DFT results

Compound; Symmetry; Case; expt.; Theory; Remark; Result
triclinic C8H10Br2N6O2Zn; P-1; -; -; r2SCAN+rVV10; -; atomic volume 11.0 A^3/atom
SrZrO3; Pnma; Li on Sr's site, in the growth that favours it most; -; r2SCAN with HSE06 band edges; -; defect formation energy at mid-gap 0.45 eV
monoclinic ordered Ge0.25Si0.75; P2/m; -; Ge0.25Si0.75 (diamond-type random alloy, Fd-3m): highest zone-centre phonon = 502 cm⁻¹ (film, 300 K, Raman scattering); r²SCAN; without LO-TO splitting; highest Γ-point phonon frequency 503 cm^-1
tetragonal Ru3NbTi2; P4/mmm; -; -; r²SCAN; metallic, and in good metals electrons carry most of the heat; "ratio of bulk modulus to shear modulus 2.36; compressional wave velocity 6.37 km s⁻¹; transverse speed of sound 3.31 km s⁻¹; mean acoustic wave velocity 3.71 km s⁻¹; Debye temperature 449 K; minimum lattice thermal conductivity κ_min 1.2 W/(m·K)"
rhombohedral LaKS2(11-20) slab; R-3m; 8.5 Å thick film; -; LDA; -; surface electron affinity 2.24 eV
AuVS2; R-3m; -; -; HSE06; -; min. optical phonon freq. at Γ (imag. as negative) 90.07 cm^-1
orthorhombic SnCd2O4; Pbam; (100) biaxial strain, ε = -2.4%; -; r²SCAN; without LO-TO splitting; highest Γ-point phonon frequency 620 cm^-1
amorphous silicon boron lithium aluminum oxide (B/(Si+B+Li+Al) = 0.22, Li/(Si+B+Li+Al) = 0.18, Al/(Si+B+Li+Al) = 0.1); -; -; -; r2SCAN+rVV10; a learned potential made the glass; "harmonic c_V at 100 K 0.302 kJ/(kg K); harmonic c_V at 150 K 0.471 kJ/(kg K); harmonic c_V at 200 K 0.615 kJ/(kg K); harmonic c_V at 250 K 0.736 kJ/(kg K); harmonic c_V at 300 K 0.837 kJ/(kg K); harmonic c_V at 400 K 0.991 kJ/(kg K)"